Computed values

r2SCAN run on La2Co3Si (space group No. 166) finished: interband ε2 (0.5 eV) = 44, interband ε2 (0.75 eV) = 38, interband ε2 (1 eV) = 38, interband ε2 (1.25 eV) = 37, interband ε2 (1.5 eV) = 30, interband ε2 (2 eV) = 27
r2SCAN run on HfNi/ZrO2 interface (remark: a learned potential made the glass; this method failed a lab check: effective work function on HfO₂) finished: effective work function = 3.709 eV
HSE06 run on Ru(NH3)4(HSO3)2 (space group No. 14) finished: calculated band gap = 4.50 eV
r2SCAN run on CuPaBO5 (space group No. 15) finished: electron density of states mass = 5.8 m_e, effective density of conduction states at 300 K = 3.5e+20 per cm³, distance to the next conduction band of its spin = 0.04 eV, hole mass = 4.7 m_e, hole density of states mass = 6.7 m_e, effective density of valence states at 300 K = 4.4e+20 per cm³
PBEsol run on Cs4Cd2SeS3 (space group No. 8) finished: calculated band gap = 2.23 eV
r2SCAN run on ScFe2RuC (space group P4/mmm) finished: interband ε2 (0.5 eV) = 54, interband ε2 (0.75 eV) = 34, interband ε2 (1 eV) = 23, interband ε2 (1.25 eV) = 18, interband ε2 (1.5 eV) = 19, interband ε2 (2 eV) = 22
r2SCAN run on CaF2-type PtAl2, point defect V_Pt^{0}, Pt-rich limit finished: unrelaxed formation energy = 4.08 eV, change of net moment = 0.0 μB
r2SCAN run on Sc2Cu3Si (space group No. 194) finished: formation energy = -0.46 eV/atom
r2SCAN+SOC run on Mg3HfAu4 (space group No. 123) finished: density of states within about 0.2 eV of the Fermi level = 0.428 states/eV per atom
r2SCAN+SOC run on TiOF (space group No. 92) finished: spin magnetisation = 0.33 T
r2SCAN run on Cu2BS3 (space group No. 36) finished: formation energy = -0.40 eV/atom
r2SCAN+rVV10 with HSE06 band edges run on BiInSe3 (space group R3m), In vacancy, in the growth that favours it most (remark: further charges may be stable) finished: formation energy with Fermi level at valence band top (charge +1) = 0.91 eV, formation energy with Fermi level at valence band top (charge 0) = 2.09 eV, formation energy with Fermi level at valence band top (charge -1) = 2.71 eV, formation energy with Fermi level at valence band top (charge -3) = 3.27 eV
r2SCAN run on Zr6Fe2Pt (space group No. 71) finished: magnetic moment = 0.03 μB/atom
HSE06 run on TiAl(0001) slab (space group No. 166), film 9.1 angstroms in thickness finished: calculated band gap = 0.00 eV [experimental value: bulk TiAl (P4/mmm): band gap = 0 eV (metallic, no gap)]
r2SCAN run on Cu2SiSe3 (space group No. 9) finished: hole mass (at 7° from the normal to the ab plane) = 0.28 m_e, hole mass (along b) = 1.3 m_e, hole mass (at 7° from a) = 2.7 m_e
EAM (force field) run on Ti5Pt4Au (space group No. 123) finished: shear modulus (Hill average) = 31.75 GPa, Young's modulus (Hill average) = 88.80 GPa, elastic constant C11 = 197.3 GPa, elastic constant C12 = 96.24 GPa, elastic constant C13 = 137.3 GPa, elastic constant C33 = 181.8 GPa
HSE06+SOC run on In0.5625Ga0.4375As/In0.1875Al0.75Ga0.0625As0.875Sb0.125 on InP(001) finished: electron barrier from the first layer into the second = 0.856 eV, hole barrier from the first layer into the second = 0.190 eV, calculated first layer's gap = 0.601 eV, calculated second layer's gap = 1.65 eV
r2SCAN run on LiScS2 (space group No. 166) finished: vibrational free energy (50 K) = 42 meV/atom, vibrational free energy (100 K) = 40 meV/atom, vibrational free energy (200 K) = 28 meV/atom, vibrational free energy (298 K) = 6 meV/atom, vibrational free energy (600 K) = -102 meV/atom, vibrational free energy (1000 K) = -304 meV/atom
r2SCAN run on V2CoPt3 (space group Cmmm) finished: elastic constant (C44) = 143 GPa, elastic constant (C55) = 133 GPa, elastic constant (C66) = 192 GPa
r2SCAN run on CrRuP2 (space group No. 36) finished: formation energy = -0.59 eV/atom
r2SCAN+rVV10 run on Na2B2O4(OH)4·6H2O (space group No. 2) finished: layer spacing in the crystal = 5.32 Å, shortest contact between layers = 1.73 Å
r2SCAN+rVV10 run on Rb2MnS2 (space group No. 72), for T = 300 K finished: median speed (heat carriers along the best direction) = 1.6 km/s, median lifetime (heat carriers along the best direction) = 5.8 ps
r2SCAN run on RbNb2PS10 (space group No. 7), for T = 300 K finished: median speed (heat carriers along the worst direction) = 1.1 km/s, median lifetime (heat carriers along the worst direction) = 9.9 ps
HSE06 run on CaAl2Si2-type BaMg2As2 (space group P-3m1), (10-11) surface, ending in Mg over As, from the bulk band edges finished: surface electron affinity = 2.24 eV
r2SCAN run on Sr4Pd2Al3 (space group C2/m) finished: width of hyperbolic range = 0.00 eV, mean interband ε2 from 800 to 2500 nm = 33
r2SCAN run on Sm4Pd10In21 (space group No. 12) finished: electrons per atom (filled shells, Sm 5d) = 2.3, band centre from the Fermi level (filled shells, Sm 5d) = -2.31 eV, electrons per atom (filled shells, Pd 4d) = 9.3, band centre from the Fermi level (filled shells, Pd 4d) = -3.40 eV, electrons per atom (filled shells, In 5s) = 1.1, band centre from the Fermi level (filled shells, In 5s) = -5.87 eV
r2SCAN run on Ca2MgIn8 (space group No. 123) finished: mean Bader charge (Ca) = 1.30 e, mean Bader charge (Mg) = 1.49 e, mean Bader charge (In) = -0.51 e
HSE06 run on Mg2CdY3Cu3 (space group Amm2), -2.25% biaxial strain in the (001) plane finished: volume = 21.0 Å³/atom
r2SCAN+SOC run on K3Cu3As2 (space group No. 166), electron carriers finished: Seebeck coefficient at 900 K (doping 1e+18 per cm³) = -685 μV/K, Seebeck coefficient at 900 K (doping 1e+19 per cm³) = -487 μV/K, Seebeck coefficient at 900 K (doping 1e+20 per cm³) = -293 μV/K, Seebeck coefficient at 900 K (doping 1e+21 per cm³) = -121 μV/K
DD-RSH-CAM run on ordered CdTe0.25Se0.75 (space group No. 160), point defect Te_Cd, at (0, 0, 0.49), Wyckoff 3a (remark: further charges may be stable) finished: transition level above valence band (+1/0) = 0.32 eV, transition level below conduction band (+1/0) = 0.99 eV
r2SCAN+U and HSE06 run on Co3FeSe4 (space group No. 8) finished: largest shear thickness coupling k2 = 3.7 %, largest clamped film e31f = 0.23 C/m², largest harvesting figure = 0.66 GPa
r2SCAN run on Ba2AgGe3 (space group No. 70) finished: field gradient Vzz (Ag) = 15.7 ×10²¹ V/m², field gradient's asymmetry (Ag) = 0.01